| composition | unit cell volume, measured |
|---|---|
| Ba2CaMoO6 (Fm-3m, Z = 4) | 588.5 Å³, or 14.71 Å³ per atom |
| Mg2Cu3Si (P63/mmc, 12 atoms per cell, X-ray diffraction) | 170.5 Å³, or 14.21 Å³ per atom |
| SrMgNiH4 (cubic, P213, 28 atoms per cell, powder, diffraction) | 327.8 Å³, or 11.71 Å³ per atom |
| UAsSe (PbFCl type, P4/nmm, Z = 2, X-ray diffraction) | 132.7 Å³, or 22.11 Å³ per atom |
| Yb2O3 (D5_3 (bixbyite type), Ia-3, Z = 16, diffraction) | 1128 Å³, or 14.10 Å³ per atom |
| ZrSe4Cl6 (Pccn, Z = 4, diffraction) | 1225 Å³, or 27.83 Å³ per atom |
| CaCu3Ti4O12 (Im-3, 40 atoms per cell, polycrystal, X-ray diffraction) | 403.6 Å³, or 10.09 Å³ per atom |
| C23H12OS2 (C2, 152 atoms per cell, 292 K, diffraction) | 1632 Å³, or 10.74 Å³ per atom |
| BaCo2(PO4)2 (R-3, hexagonal axes, 39 atoms per cell) | 474 Å³, or 12.15 Å³ per atom |
| Pt3Yb (ordered Cu3Au type, Pm-3m, Z = 1) | 66.21 Å³, or 16.55 Å³ per atom |
| CeSbRh (Pnma, Z = 4, 293 K, diffraction) | 269.1 Å³, or 22.42 Å³ per atom |
| RbLaNb2O7 (Dion-Jacobson tetragonal, P4/mmm, 11 atoms per cell, powder) | 167.4 Å³, or 15.22 Å³ per atom |
| U3Bi4 (Th3P4 type, I-43d, Z = 4) | 822.4 Å³, or 29.37 Å³ per atom |
| Pd (fcc, Fm-3m, 4 atoms per cell, powder, 298 K, X-ray diffraction) | 58.91 Å³, or 14.73 Å³ per atom |
| FeSe (P4/nmm, 4 atoms per cell, X-ray diffraction) | 78.68 Å³, or 19.67 Å³ per atom |
| Pt3Ga7 (Ir3Sn7 type (D8f), Im-3m, Z = 4) | 681.2 Å³, or 17.03 Å³ per atom |
| UW2C2 (P4/m, 20 atoms per cell, diffraction) | 217.4 Å³, or 10.87 Å³ per atom |
| TlAgTe2 (I-4m2, Z = 2, diffraction) | 233.9 Å³, or 29.23 Å³ per atom |
| La3MnGaSe7 (P63, 24 atoms per cell, single crystal, 293 K, single-crystal X-ray diffraction) | 616.3 Å³, or 25.68 Å³ per atom |
| Ba10(ReO5)6I2 (apatite, P63cm, 48 atoms per cell) | 804.8 Å³, or 16.77 Å³ per atom |
| MgPr (CsCl type, Pm-3m, 2 atoms per cell) | 58.64 Å³, or 29.32 Å³ per atom |